First-principles data

formula	symmetry	system	method	volume [Å³/atom]	lab value
tantalum mononitride	P63mc	-	PBE	13.2	TaN (P6/mmm): volume = 11.28 Å³/atom (diffraction)
vanadia	Cm	without spin polarization	r²SCAN	14.2	V2O5 (Pmmn): volume = 12.91 Å³/atom (diffraction)
hexagonal close-packed osmium	-	P = 6 GPa	PBEsol	13.7	Os (P63/mmc) at ambient pressure: volume = 13.99 Å³/atom (diffraction)
alpha-quartz silicon dioxide	-	-	BKS (force field)	12.7	volume = 12.62 Å³/atom (diffraction)
In3BSb4	P-43m	-	LDA	28.8	-
3C-elemental silver	-	P = 15 GPa	MACE-MPA-0 (machine-learned potential)	15.9	Ag (Fm-3m) at ambient pressure: volume = 17.06 Å³/atom (diffraction)
alpha-elemental tin	-	-2.4% axial strain in the [110] direction	r²SCAN	35.0	unstrained Sn (Fd-3m): volume = 34.19 Å³/atom (diffraction)
double perovskite Ca2TiSiO6	-	-	r²SCAN	10.2	volume = 10.17 Å³/atom (diffraction)